{"compound": "copper tin antimonide (CuSnSb₂)", "space_group": "I4̄2d", "system": "at 4.5 GPa", "method": "PET-MAD-S 1.6 (machine-learned potential)", "mean atomic volume [Å³ per atom]": 27}
{"compound": "K₃VO(CO₃)(O₂)₂", "space_group": "Cm", "method": "r²SCAN", "hydrostatic pressure coefficient of the energy gap [meV/GPa]": 14.3, "theoretical volumetric deformation potential of the energy gap [eV]": -0.44, "theoretical rate of change of the minimum vertical gap with the natural logarithm of volume [eV]": -0.61, "bulk modulus B [GPa]": 31.1}
{"compound": "ordered Ba₀.₅Sr₂.₅Ga₂", "space_group": "C2/m", "method": "r²SCAN", "bulk modulus B_0 [GPa]": 24}
{"compound": "ordered InTe₀.₂₅Se₀.₅S₀.₂₅", "space_group": "Cm", "system": "-4.5% biaxial strain in the (100) plane, other dimensions held", "method": "rVV10", "remark": "without LO-TO splitting", "highest Γ-point phonon frequency [cm⁻¹]": 273}
{"compound": "fergusonite lanthanum niobate", "space_group": "C2/c", "system": "Mg_La, in the growth that favours it most", "method": "r2SCAN with HSE06 band edges", "formation energy (E_F = E_g/2) [eV]": 1.23}
{"compound": "cesium bismuth oxide (Cs₃BiO₃)", "space_group": "P2₁3", "system": "(1 0 0) facet, top layer O, then Cs, BiO and Cs₂O", "method": "r2SCAN+rVV10", "surface energy γ [J m-2]": 0.5}
{"compound": "ordered Cs₀.₅Rb₁.₅ThTe₃", "space_group": "C2/m", "method": "r2SCAN+rVV10", "ΔE_hull [meV per atom]": 43, "cohesion energy [eV/atom]": 4.00, "ρ [g/cm3]": 5.24, "heat of formation with spin-orbit effects included [eV/atom]": -1.416}
{"compound": "CaYRh₂ intermetallic", "space_group": "P4/mmm", "method": "r²SCAN", "mean atoms-in-molecules (AIM) basin volume for Ca [Å3]": 12.9, "mean atoms-in-molecules (AIM) basin volume for Y [Å3]": 14.2, "mean atoms-in-molecules (AIM) basin volume for Rh [Å3]": 26.1}
{"compound": "beta-tellurium dioxide", "experiment": "volume = 15.36 Å³/atom (diffraction)", "method": "HSE06+D3", "mean atomic volume [Å³ per atom]": 15}
{"compound": "NiFe₃V₂(PO₄)₆", "space_group": "P1", "method": "r2SCAN+U", "ΔH_f [eV/atom]": -2.2}
{"compound": "Ag₂CdGeTe₄", "space_group": "I4̄", "system": "n-type conduction", "method": "r2SCAN with spin–orbit coupling", "remark": "The undoped crystal's own electrons and holes change the coefficient by 10 μV/K or more up to 10¹⁸ per cm³ at 600 K and up to 10¹⁹ at 900 K, and the second set's often at heavier doping and lower temperature too. Those values hang on the gap, and on giving electrons and holes the same relaxation time. r2SCAN usually makes a gap too narrow. HSE06 gives these bands a gap of 0.61 eV", "600 K Seebeck coefficient when doped to 1e+18 carriers per cubic centimeter [uV/K]": -188, "600 K Seebeck coefficient when doped to 1e+19 carriers per cubic centimeter [uV/K]": -216, "600 K Seebeck coefficient when doped to 1e+20 carriers per cubic centimeter [uV/K]": -128, "600 K Seebeck coefficient when doped to 1e+21 carriers per cubic centimeter [uV/K]": -58}
{"compound": "AlGa₃N₄(010) [wurtzite (11-20)] with a LaInO₃(110) overlayer", "method": "r2SCAN+rVV10", "W_sep [J m-2]": 2.15, "shortest nearest-neighbour distance across the interface [Å]": 1.76, "dipole-induced potential shift at the interface [eV]": -1.59}
{"compound": "Ag₂Au₄In intermetallic", "space_group": "I4/mmm", "method": "r²SCAN", "Ag–Ag nearest-neighbor distance [Å]": 2.82, "nearest-neighbour bond length d(Ag–Au) [Å]": 2.85, "nearest-neighbour bond length d(Au–In) [Å]": 2.86}
{"compound": "ordered Hg₀.₅Zn₀.₅Se₀.₅Te₀.₅", "space_group": "Pmm2", "method": "r²SCAN", "Voigt–Reuss–Hill shear modulus [GPa]": 18.63, "modulus of elasticity (Hill average) [GPa]": 49.72, "polycrystalline Poisson's ratio ν (Hill average)": 0.334, "polycrystalline longitudinal sound velocity [km s⁻¹]": 3.316, "polycrystalline shear wave velocity [km s⁻¹]": 1.655}
{"compound": "Hf₃Rh₂Cu intermetallic", "space_group": "P4/mmm", "system": "on the lattice of Hf3Co2Cu", "method": "GGA-PBEsol", "lowest Γ-point phonon frequency excluding acoustic modes (imaginary reported as negative) [cm⁻¹]": 73.52}
{"compound": "La2PtCu3As4", "space_group": "P-4m2", "method": "r²SCAN", "ΔH_f [eV/atom]": -0.8}